Calculated properties

Ru5Nb3B2 (P4/mbm); time-dependent r2SCAN; main peak position of the TDDFT energy-loss function: 25.5 eV
AgPtTh (P-6m2); DFT-r2SCAN; enthalpy of formation: -0.65 eV atom⁻¹
BaO (P6_3/mmc); DFT-PBEsol; crystallographic density D_x: 5.280 g/cm³; mean nearest-neighbour distance: 2.592 Å; unit-cell parameter a: 4.490 Å; c lattice constant: 5.523 Å; mean Ba-site bond distance (CN = 4): 2.635 Å; vs observed: BaO (cubic, Fm-3m): density 5.992 g/cm³ (single crystal, 298 K)
HfWVC3 (P3m1); PET-OMAD-S (machine-learned potential); min. optical phonon freq. at Γ (imag. as negative): 101.1 cm-1
Li3Sb (Fm-3m), -0.8% uniaxial strain along [110]; DFT-PBEsol; crystallographic density D_x: 3.487 g/cm³; mean nearest-neighbour distance: 2.800 Å; minimum distance from Sb to its nearest neighbors: 2.799 Å; longest Sb–neighbour distance in the first coordination sphere: 2.809 Å; avg. transverse strain ε_T: 0.157 %; vs observed: unstrained Li3Sb (β, Fm-3m): density 3.29 g/cm³
CoH (Fm-3m); DFT-r2SCAN; net magnetic moment μ: 0.00 μB per atom
MoS2, neutral Mo-site vacancy in a sheet, supercell of 36 atoms, under molybdenum-rich conditions; DFT-PBE; energy of formation: 7.17 eV
MgCaNH (P3m1); DFT-r2SCAN; calculated band gap E_g: 2.93 eV
CuRuTa2 (I4/mmm); DFT-r2SCAN; K_0: 229 GPa
Ba2RhH4 (I4/mmm); r2SCAN+rVV10; transport spin polarization (negative if minority spins dominate): 22 %; rms electron velocity at the Fermi level: 3.99 10⁵ m/s; lowest Drude plasma frequency in any crystal direction: 1.18 eV; ρλ product: 34.9 10⁻¹⁶ Ω m²; resistivity × electron MFP, best axis: 26.9 10⁻¹⁶ Ω m²; (ρλ)_max (worst axis): 85.6 10⁻¹⁶ Ω m²
InPtMg (F-43m); DFT-PBEsol; calculated band gap E_g: 0.00 eV
SnZnK7Rb (R3m); DFT-r2SCAN; calculated band gap E_g: 0.00 eV
Co2NbSi2 (I4/mmm); DFT-r2SCAN; shear modulus G: 122 GPa; E-modulus: 310 GPa
NbY2LaO7 (Cmcm); SevenNet-0 (machine-learned potential); K_0: 127 GPa
rock-salt ZrC (Fm-3m), +3.38% shear strain between [110] and [001]; DFT-PBEsol; electronic DOS in a window of about ±0.2 eV centered on the Fermi energy: 0.153 states/eV per atom; average electron speed at the Fermi level: 5.328 10⁵ m/s; unscreened plasma energy averaged over polarisation directions: 3.191 eV; ρ × λ (directional average): 31.86 10⁻¹⁶ Ω m²; strain energy: 7.129 meV atom⁻¹; shear stress τ: 5.324 GPa
Nb2LaKO7 (Amm2); DFT-r2SCAN; crystallographic density D_x: 4.73 g/cm³; decomposition energy (negative if stable): 46 meV atom⁻¹; cohesive energy: 6.50 eV atom⁻¹
MnCsCl3 (P6_3/mmc); r2SCAN+rVV10; enthalpy of formation: -2.03 eV atom⁻¹; vs observed: MnCsCl3 (MnCsCl3-I, rhombohedral, R-3m): formation enthalpy -228.8 kcal/mol (298 K, solution calorimetry)
ThCr2Si2-type Pd2BaAs2; DFT-PBE; enthalpy of formation: -0.76 eV atom⁻¹
Na2Ca2O6 (I2_13); DFT-r2SCAN; crystallographic density D_x: 3.11 g/cm³; decomposition energy (negative if stable): 95 meV atom⁻¹; cohesive energy: 4.04 eV atom⁻¹
KEuCo2O6 (P4/mmm); DFT-r2SCAN; crystallographic density D_x: 6.31 g/cm³; cohesive energy: 4.63 eV atom⁻¹; Fermi-level density of states: 0.48 per eV per atom
Mo2Ti3S2 (Imm2); DFT-r2SCAN; crystallographic density D_x: 6.16 g/cm³; decomposition energy (negative if stable): 129 meV atom⁻¹; cohesive energy: 5.35 eV atom⁻¹; Fermi-level density of states: 0.58 per eV per atom
CuLu2Si3 (Imm2); PBEsol with the coupling to phonons; Sommerfeld coefficient: 5.02 mJ/(mol K²)
Si(111) with mixed H/I/OH termination (1/3 ML each) under −2% strain; DFT-PBEsol (remark: counted from the hydrogen-terminated face); Δ(surface stress): 0.0115 N/m
K3BC2N2 (Imm2); r2SCAN+rVV10; enthalpy of formation: -0.25 eV atom⁻¹
ordered AlP0.75As0.25 (R-3m); SevenNet-0 (machine-learned potential); G_Hill: 57.92 GPa; Young's modulus (Voigt–Reuss–Hill average): 148.6 GPa; stiffness matrix element C11: 188.5 GPa; stiffness matrix element C12: 72.01 GPa; stiffness matrix element C13: 81.37 GPa; stiffness matrix element C33: 180.2 GPa
rock-salt ZrN (Fm-3m), at 5 GPa; DFT-PBEsol; electronic DOS in a window of about ±0.2 eV centered on the Fermi energy: 0.317 states/eV per atom; average electron speed at the Fermi level: 10.58 10⁵ m/s; G_Hill: 164.9 GPa; Young's modulus (Voigt–Reuss–Hill average): 416.3 GPa; stiffness matrix element C11: 632.7 GPa; stiffness matrix element C12: 121.0 GPa; vs observed: ZrN (Fm-3m) at ambient pressure: C11 471 GPa (295 K, neutron scattering); ZrN (NaCl type, Fm-3m) at ambient pressure: shear modulus 159 GPa; ZrN (fcc, Fm-3m) at ambient pressure: Young's modulus 510 GPa; ZrN (rock salt, Fm-3m) at ambient pressure: C12 88 GPa
HgNi2O4 (I41/a); r2SCAN+U; average volume per atom: 11.2 Å3/atom
hexagonal Li3P, (0001) in-plane biaxial strain of -1%; GW (G₀W₀@PBE); calculated band gap E_g: 1.41 eV
surface with Br-Si-O-Si-H dimer units; DFT-PBE; energy cost of strain and steric crowding: 0.18 eV per dimer; ionization energy: 5.31 eV
AlSiSe3 (R-3); r2SCAN+rVV10, averaged at 300 K; mean hole effective mass m_h*: 0.97 m_e
ReRh2Ir (P4mm); DFT-r2SCAN; crystallographic density D_x: 17.25 g/cm³; decomposition energy (negative if stable): 83 meV atom⁻¹; cohesive energy: 6.48 eV atom⁻¹; Fermi-level density of states: 1.07 per eV per atom
I-WCu2Se4; r2SCAN+rVV10; crystallographic density D_x: 6.34 g/cm³; cohesive energy: 4.29 eV atom⁻¹